ScKS₂ (space group P3̄m1) was studied in r²SCAN, where its static permittivity equals 13.2. Within PBEsol, SnZr₂HfC₄ (space group P3m1) (remark: doubtful) is found to have a static permittivity of 21.6. Rb2CO3 (space group P21/c) was studied in r²SCAN, where its static permittivity equals 6.4. In the lab, Rb2CO3 (P21/c) shows a static permittivity of 6.73 (292 K, at 0.2 MHz). Within r2SCAN+U and HSE06, VAlO₃ (space group P1̄) is found to have a static permittivity of 15.9. Within r²SCAN, NbBiSrO₆ (space group P3̄1c) is found to have a static permittivity of 19.4. Mg₂CaSrF₈ (space group I4̄) was studied in r²SCAN, where its static permittivity equals 12.8. FeCuCa₂O₃S (space group P4/nmm) was studied in r2SCAN and PBEsol+U, where its static permittivity equals 47.6. Within r²SCAN, Sc2TiO5 (space group Cmcm) is found to have a static permittivity of 21.4. Within r2SCAN+U and HSE06, low-temperature tetragonal (LTT) NiNd₂O₄ is found to have a static permittivity of 18.3. Within r2SCAN and r2SCAN+rVV10, zinc phosphorus trisulfide (space group R3̄) is found to have a static permittivity of 13.6. Na3IrH6 (space group Pnma) was studied in r²SCAN, where its static permittivity equals 7.6. Mg₂Cd₂SSe₃ (space group P3m1) was studied in PBEsol (remark: doubtful), where its static permittivity equals 8.6. Within r²SCAN, monoclinic rubidium tantalate is found to have a static permittivity of 16.0. Measurements on RbTaO3 (Pm-3m) find a static permittivity of 1500 (300 K, LCR meter). Within r²SCAN, CuLuO₂ (space group P6₃/mmc) is found to have a static permittivity of 10.5. Within r²SCAN, Ti₂HgZnO₆ (space group R3) (-1.2% uniaxial strain along [0001]) is found to have a static permittivity of 27.8. rubidium hexafluorozirconate (space group P3̄m1) was studied in r²SCAN, where its static permittivity equals 7.8. Within r2SCAN+D4, ZnK₂MgH₅F (space group I4mm) is found to have a static permittivity of 10.6. Within r²SCAN, K₃NpO₄(OH)₂·2H₂O (space group P2₁/c) is found to have a static permittivity of 6.5. Within r²SCAN, In2Si2O7 (space group Fd-3m) is found to have a static permittivity of 18.2. GaInNa₂S₄ (space group I4̄) was studied in LDA, where its static permittivity equals 8.1. SrCu2SiS3Se (space group P1) (-0.8% biaxial strain in the (001) plane) was studied in r²SCAN, where its static permittivity equals 10.8. Within r2SCAN+U and HSE06, CrGaNiO₄ (space group P4₁22) is found to have a static permittivity of 9.0. K₃H₃F₂S₂O₈ (space group C2) was studied in r²SCAN, where its static permittivity equals 6.2. Within r²SCAN, potassium pyrosulfate (space group C2/c) is found to have a static permittivity of 5.8.